Simulation summary

| Crystal | Symmetry | Case | Theory | Mean atomic volume [A^3/atom] | expt. |
|---|---|---|---|---|---|
| cubic ZnO | F-43m | - | r2SCAN+D3(BJ) | 12 | ZnO (P63mc): volume 11.80 Å³/atom (diffraction) |
| cubic NbRu2Zn | Fm-3m | under 10 GPa pressure | r²SCAN | 14 | - |